Computed values

- lead hexafluorozirconate (PbZrF₆) [#67]: r2SCAN meta-GGA energy above the hull (EAH) 0.0 meV/atom, cohesive energy of the solid 5.25 eV per atom, density ρ 6.07 g/cm³, formation energy per atom including spin-orbit coupling -3.476 eV per atom [experiment: density 5.9 g/cm³]
- ordered AlP₀.₄As₀.₄Sb₀.₂ [#119]: GFN1-xTB (tight binding) GH 15.04 GPa, Young's modulus E in the Hill approximation 42.08 GPa, second-order elastic constant C11 119.0 GPa, second-order elastic constant C12 34.14 GPa, second-order elastic constant C13 56.10 GPa, second-order elastic constant C33 94.48 GPa
- ordered Cs₀.₅Li₀.₅I [#129], under uniaxial strain of -3% in the [001] direction: r2SCAN meta-GGA static dielectric constant 7.8
- SmCsGeSe₄ [#19], after r2SCAN+rVV10 structural relaxation: B3LYP (remark: 4f levels left out) calculated smallest direct gap 2.97 eV [experiment: band gap 2.2 eV (orthorhombic)]
- lanthanum fluoride sulfide (LaSF) [#187]: TASK calculated minimum direct band gap 2.791 eV [experiment: LaSF (P4/nmm): band gap 2.71 eV (powder, diffuse reflectance)]
- Cu₂Te₂O₅Cl₂ [#81], S on the Cl site (S_Cl), 1-in-8 replacement: DFT (PBEsol) (remark: not the ground state) ΔE_sub 2.00 eV
- Sr2Pt4GaAs3 [P-4m2]: r2SCAN meta-GGA ρλ along the worst axis 35.7 ×10⁻¹⁶ Ω m²
- strontium gallium tantalate (Sr₂GaTaO₆) [#87], La on the Sr site (La_Sr): r2SCAN with HSE06 band edges (remark: further charges may be stable) 0–0 transition energy for hole capture starting from charge state 0 4.87 eV, Franck–Condon shift for hole capture at charge 0 0.97 eV, ⟨ħω⟩ (h⁺ capture, initial q = 0) 72 meV, lower limit of the Huang-Rhys parameter for hole capture at q = 0 13.5, classical activation energy for non-radiative capture of a hole by the defect with charge 0 3.94 eV, emission peak energy for radiative hole capture in charge state 0 3.90 eV
- RhNbTa₁₄ [#65]: r2SCAN meta-GGA electric field gradient Vzz at Nb 8.57 ×10²¹ V/m², EFG asymmetry parameter η at the Nb site 0.36, size of the Nb NMR quadrupolar coupling CQ 66.3 MHz, highest NQR transition frequency for Nb 10.9 MHz, electric field gradient Vzz at Rh 1.78 ×10²¹ V/m², EFG asymmetry parameter η at the Rh site 0.53
- LiNiScF6 [P42nm]: r2SCAN+U size of the Ni NMR quadrupolar coupling CQ 3.03 MHz, highest NQR transition frequency for Ni 1.54 MHz, electric field gradient Vzz at Sc 2.04 ×10²¹ V/m², EFG asymmetry parameter η at the Sc site 0.74, size of the Sc NMR quadrupolar coupling CQ 10.9 MHz, highest NQR transition frequency for Sc 2.19 MHz
- Pt3Cu [R-3m]: r2SCAN meta-GGA number of 5d electrons per platinum atom in filled states 9.0, normalized first moment of the occupied Pt 5d projected density of states about EF -3.37 eV, number of 3d electrons per copper atom in filled states 9.7, normalized first moment of the occupied Cu 3d projected density of states about EF -2.36 eV
- MgAl2SiN4 [I-42m], Ti on Al's site: DD-RSH-CAM (remark: further charges may be stable) transition level ε(+/0) measured from the VBM 3.57 eV
- TiIn₂F₆ [#12], under +1.5% shear between [001] and [010]: HSE06 hybrid DFT calculated minimum direct band gap 2.429 eV
- ScTiSbO6 [P-31c], N on O's site: DD-RSH-CAM transition level ε(0/-) measured from the VBM 3.22 eV, transition level ε(0/-) measured down from the CBM 2.56 eV
- Mo₂Ti₃ [#166]: r2SCAN meta-GGA C11 239 GPa, C12 137 GPa, C13 105 GPa, C33 254 GPa, C44 63.8 GPa, C14 14.5 GPa
- cubic ScS(100)/orthorhombic La₃TaO₇(001) contact: r2SCAN+rVV10 with HSE06 band edges (remark: this method failed a lab check: a barrier's change between two metals on one substrate) φBn 0.70 eV, φBp 4.23 eV
- Pu₃PaNa₄S₈ [#166]: r2SCAN meta-GGA number of 6d electrons per protactinium atom in filled states 2.3, number of 5f electrons per protactinium atom in filled states 1.8, normalized first moment of the occupied Pa 5f projected density of states about EF -1.58 eV, number of 6d electrons per plutonium atom in filled states 1.9, number of 5f electrons per plutonium atom in filled states 5.4, normalized first moment of the occupied Pu 5f projected density of states about EF -0.99 eV
- ScAuAg2 [I4/mmm]: DFT-LDA density of states within about 0.2 eV of the Fermi energy 0.408 states/eV per atom, mean Fermi speed 5.284 10⁵ m/s
- Ni₃Te₄Se₂ [#12]: r2SCAN meta-GGA spectral width of the hyperbolic regime 0.00 eV, mean imaginary dielectric constant ε₂ due to interband transitions at wavelengths of 800 to 2500 nm 40
- ThCr2Si2-type TlCo2S2 [I4/mmm]: r2SCAN meta-GGA formation energy -0.38 eV per atom
- CaSr₃Sb₂S [#71]: r2SCAN+rVV10 volume per atom 34.5 Å3/atom
- CoVS3 [P21/m]: r2SCAN+rVV10 dNN(Co–S) 2.21 Å, dNN(V–S) 2.33 Å
- Ga₂Cu₄Sc₃ [#12]: r2SCAN meta-GGA C46 -12.3 GPa
- CrRbTeO₆ [#149]: r2SCAN meta-GGA energy above the hull (EAH) 99 meV/atom, cohesive energy of the solid 4.17 eV per atom, density ρ 4.22 g/cm³, formation energy per atom including spin-orbit coupling -1.547 eV per atom